First-principles data

| Formula | Space group | Method | Result | measured |
|---|---|---|---|---|
| hexagonal Pd2Ge | P-62m | r²SCAN | direction-averaged coefficient of linear thermal expansion (CLTE) at 300 K 14.3 ×10⁻⁶ K⁻¹; linear thermal expansivity α averaged over the range 300–1000 K 14.8 ×10⁻⁶ K⁻¹; αL (full QHA, 300 K) 16.6 ×10⁻⁶ K⁻¹; electronic part of the thermal expansion 0.1 ×10⁻⁶ K⁻¹; mode-averaged Grüneisen parameter ⟨γ⟩ at T = 300 K 2.63; isochoric temperature derivative of pressure at 300 K 6.9 MPa/K | - |
| hexagonal Li2O2 | P6_3/mmc | r²SCAN | direction-averaged coefficient of linear thermal expansion (CLTE) at 300 K 26.0 ×10⁻⁶ K⁻¹; αL (full QHA, 300 K) 30.0 ×10⁻⁶ K⁻¹; mode-averaged Grüneisen parameter ⟨γ⟩ at T = 300 K 1.55; isochoric temperature derivative of pressure at 300 K 5.9 MPa/K; zero-point volume expansion 2.33 % of volume; volume V at T = 300 K 8.25 Å3/atom | volume = 8.37 Å³/atom (diffraction) |
| Lu2BaO4 | Pnma | r²SCAN | direction-averaged coefficient of linear thermal expansion (CLTE) at 300 K 9.1 ×10⁻⁶ K⁻¹; linear thermal expansivity α averaged over the range 300–1000 K 10.1 ×10⁻⁶ K⁻¹; αL (full QHA, 300 K) 9.5 ×10⁻⁶ K⁻¹; mode-averaged Grüneisen parameter ⟨γ⟩ at T = 300 K 1.53; isochoric temperature derivative of pressure at 300 K 3.6 MPa/K; zero-point volume expansion 0.57 % of volume | - |
| Si7C | P-43m | r²SCAN | direction-averaged coefficient of linear thermal expansion (CLTE) at 300 K 3.3 ×10⁻⁶ K⁻¹; linear thermal expansivity α averaged over the range 300–1000 K 4.6 ×10⁻⁶ K⁻¹; αL (full QHA, 300 K) 3.3 ×10⁻⁶ K⁻¹; mode-averaged Grüneisen parameter ⟨γ⟩ at T = 300 K 0.60; isochoric temperature derivative of pressure at 300 K 1.1 MPa/K; zero-point volume expansion 0.57 % of volume | - |